- SrLaAlO4 in I4mm: r²SCAN shifted to the HSE06 gap refractive index at 589 nm (across c) 1.96, refractive index at 589 nm (along c) 1.99; vs measured: SrLaAlO4 (alloy, I4/mmm): refractive index = 1.9754 (in the basal plane, ellipsometry at 488 nm), refractive index = 1.996 (along c, ellipsometry at 488 nm)